Compound  Space group  Case  Method  Remark  Result  measured
Ca4Bi6O13 (calcium bismuth oxide)  Amm2  under 10 GPa  TASK  -  theoretical energy gap 2.8 eV  Ca4Bi6O13 (Amm2) at ambient pressure: band gap = 2.82 eV (powder, diffuse reflectance)
Zr-Ti-Zn compound ZrTi4Zn  P4/mmm  -  DFT (r2SCAN)  -  average Zr Bader charge -0.13 e; average Zn Bader charge -1.12 e  -
BaCuLuSeTe2  Cmcm  -  r2SCAN+rVV10  -  average volume per atom 28 Å^3/atom  -
RuPdZnSn  Pmmm  -  DFT (r2SCAN)  -  reflectivity at 450 nm 44 %; reflectivity at 550 nm 42 %; reflectivity at 633 nm 47 %; reflectivity at 650 nm 48 %  -
RbKAuAs  P21/m  -2.25% biaxial strain in the (010) plane  hybrid DFT (HSE06)  -  theoretical energy gap 1.6 eV  -
Co3Ag2Ru3  P3m1  -  hybrid DFT (HSE06)  not the ground state  theoretical energy gap 0.0 eV  -
BaSmCuS3 (barium samarium copper sulfide)  Cmcm  -  DFT (r2SCAN)  -  m_e*[100] 0.36 m0; effective electron mass in the b direction 0.85 m0; conduction-band effective mass along c 0.94 m0  -
MgHgSe2  P3m1  -  r2SCAN+rVV10  -  mercury 5d occupation number per atom 10; mercury 5d band centre (filled states only, valence band top at zero) -6.44 eV; selenium 4p occupation number per atom 5.2; selenium 4p band centre (filled states only, valence band top at zero) -2.09 eV  -